DFT results

## Ru₂SiP (P4/mmm)
r2SCAN results
average volume per atom: 12.5 A^3/atom

## NbRuPtPd (Pmmm)
TM results
average volume per atom: 14.9 A^3/atom

## ordered Al₀.₅In₀.₅AgO₂ (P3̄m1)
rMS-RPBEl results
average volume per atom: 13.2 A^3/atom

## SiCl₃ (R3̄)
optB88-vdW results
average volume per atom: 27.4 A^3/atom

## Ba₃YInSb₄ (P4̄3n)
r2SCAN results
average volume per atom: 38.2 A^3/atom

## Sr₂HfSnO₆ (P2₁/c)
r2SCAN results
average volume per atom: 13.4 A^3/atom

## HfAuCu4 (F-43m)
HSE06 results
average volume per atom: 13.9 A^3/atom

## Ta₂NbRe₄ (C2/m)
r2SCAN results
average volume per atom: 16.0 A^3/atom

## HfZrO4 (Cmmm)
HSE06 results
average volume per atom: 12.7 A^3/atom

## rocksalt PbSe (Fm3̄m)
LDA results
average volume per atom: 27.7 A^3/atom
experiment: volume = 28.67 Å³/atom (298 K, diffraction)

## CsTlGeTe₅ (I4/mcm)
r2SCAN+rVV10 results
average volume per atom: 34.6 A^3/atom

## Ti₃MoCuNi (I4/mmm)
BEEF-vdW results
average volume per atom: 14.9 A^3/atom

## CoCu₃ (R3̄m)
r2SCAN results
average volume per atom: 11.3 A^3/atom

## C₃Si (Pmma), +4.5% biaxial strain in the (001) plane
LDA results
average volume per atom: 8.5 A^3/atom

## ScRh₂Sn (Fm3̄m)
r2SCAN results
average volume per atom: 16.4 A^3/atom

## MgZn₂S₃ (Imm2)
r2SCAN+rVV10 results
average volume per atom: 20.4 A^3/atom